| formula | unit-cell volume [Å³], lab-measured |
|---|---|
| SbI3Cl8 (P-1, Z = 1, diffraction) | 375.4 |
| ZrF4 (P42/m, 40 atoms per cell, 293 K, diffraction) | 481.6 |